DFT results

BiIr2O6 (P-31m)
functional: HSE06
theoretical electronic band gap: 0.76 eV

Ba2O6SrW (C2/m)
functional: G0W0 with spin-orbit coupling
theoretical electronic band gap: 4.78 eV

Cs4GeSe4 (P42/nmc)
functional: HSE06
theoretical electronic band gap: 2.95 eV

C2Mn4PSe (P-6m2)
functional: vdW-DF-cx
theoretical electronic band gap: 0.00 eV

MnS3TlZr (Cmcm)
functional: HSE06
theoretical electronic band gap: 0.00 eV

Nb7Ta2 (C2/m), pressure: 2 GPa
functional: r2SCAN+SOC
theoretical electronic band gap: 0.00 eV

SiTe3Y4 (Cmmm)
functional: HSE06
theoretical electronic band gap: 0.00 eV

tetragonal hafnium dioxide
functional: HSE06
theoretical electronic band gap: 6.38 eV
experiment: HfO2 (phase not stated): band gap = 5.8 eV (approximate)

NH4Li(H2PO4)2 (P21/c)
functional: HSE06
theoretical electronic band gap: 7.55 eV

Fe5Pt6Ta (Cmmm)
functional: r²SCAN
theoretical electronic band gap: 0.00 eV

Cd2STe (R3m)
functional: LC-ωPBE
theoretical electronic band gap: 5.36 eV

Hf5Bi2H4 (I4/mmm)
functional: r²SCAN
theoretical electronic band gap: 0.00 eV

Si2ThW (Pnma)
functional: r²SCAN
theoretical electronic band gap: 0.00 eV

KOsF6 (potassium hexafluoroosmate(V)) (R-3)
functional: PBEsol
theoretical electronic band gap: 1.20 eV

Fe5Pt (R-3m), (11-20) face, 7.7 Å slab
functional: HSE06
remark: not the ground state
theoretical electronic band gap: 0.00 eV

EuNi2Sb2 (I4/mmm)
functional: HSE06
theoretical electronic band gap: 0.00 eV

PbTe2 (I4/mcm)
functional: r2SCAN+rVV10
theoretical electronic band gap: 0.00 eV

SSc4Se5 (Fdd2)
functional: HSE06
theoretical electronic band gap: 1.33 eV

AsK2NaO4 (P21/m)
functional: r²SCAN
theoretical electronic band gap: 4.42 eV

As2Be2O7 (P-1)
functional: PBEsol
theoretical electronic band gap: 2.72 eV

Ba2O6PaPu (P21/c)
functional: HSE06
theoretical electronic band gap: 2.75 eV

Pr2Cu2O2TeSe (P4mm)
functional: r²SCAN
remark: 4f levels left out
theoretical electronic band gap: 1.66 eV

Hg2SiTe4 (I-4)
functional: r2SCAN+rVV10
theoretical electronic band gap: 0.89 eV

Hf2PtS6 (P-3m1), uniaxial [11-20] strain of +2%, laterally clamped
functional: LDA
theoretical electronic band gap: 0.75 eV

AlNaSe2 (C2)
functional: RS-DDH
theoretical electronic band gap: 4.97 eV

MoN2 (molybdenum dinitride) (P-6m2), biaxially strained by -2% in the (0001) plane
functional: HSE06
theoretical electronic band gap: 1.58 eV

As2GePb (I-42d)
functional: HSE06
theoretical electronic band gap: 0.22 eV

DyCd2 (P6/mmm)
functional: r²SCAN
remark: 4f levels left out
theoretical electronic band gap: 0.00 eV

C14H20N2O (P-1)
functional: HSE06
theoretical electronic band gap: 5.23 eV

AsBa4I5 (C2/m)
functional: HSE06
theoretical electronic band gap: 2.27 eV

Cu2Mg Laves phase
functional: r²SCAN
theoretical electronic band gap: 0.00 eV
experiment: band gap = 0 eV (a metal, no gap)

AlBr3Cs2F3Na (Fmm2)
functional: MS0
theoretical electronic band gap: 4.60 eV